First-principles data

| compound | space group | system | theory | result | expt. |
|---|---|---|---|---|---|
| triclinic C₁₃H₁₂ClNO | P1̄, no. 2 | - | r2SCAN+rVV10 | electron band mass 2.90 m_0 | - |
| rhombohedral ordered Ga₀.₈Al₀.₂P₀.₂As₀.₈ | R3m, no. 160 | -1.5% (0001) biaxial strain | HSE | a-axis length 3.929 angstrom; unit cell dimension c 49.16 angstrom; density 4.825 g cm⁻³; mean nearest-neighbor separation 2.411 angstrom; shortest center-to-vertex distance in the Ga coordination polyhedron 2.394 angstrom; largest Ga–ligand distance in the first coordination shell 2.458 angstrom | - |
| tetragonal BiIn₂Zn₂ | P4/mbm, no. 127 | - | r²SCAN | density of states at the Fermi level 0.36 per eV per atom | - |
| hexagonal NbW₃C₄ | P6̄m2, no. 187 | - | PET-OMat-S (machine-learned potential) | C44 209.0 GPa; Poisson's ratio (Hill) 0.229; longitudinal wave velocity of the polycrystalline aggregate 7.030 km s⁻¹; shear sound speed (polycrystalline) 4.168 km s⁻¹; ΘD (elastic) 620.9 K | - |
| orthorhombic In₄PtSr | Cmcm, no. 63 | (100) surface plane | r²SCAN | surface energy γ 0.8 J/m^2 | - |
| trigonal ordered Mg₀.₅Zn₀.₅O | P3m1, no. 156 | -1% (0001) biaxial strain | HSE | computed minimum direct band gap 3.342 eV | Mg0.5Zn0.5O (alloy, P63mc): band gap 4.5 eV (film) |
| orthorhombic RuSr₃N₃ | Cmcm, no. 63 | - | r²SCAN | shear elastic modulus 44.4 GPa; Young's modulus 112 GPa; ν 0.26; density 5.25 g cm⁻³; bulk modulus 78.9 GPa; universal anisotropy index A^U 0.30 | - |
| cubic HgNiC₆N₆ | Fm3̄m, no. 225 | - | r²SCAN | average volume per atom 23 A^3/atom | - |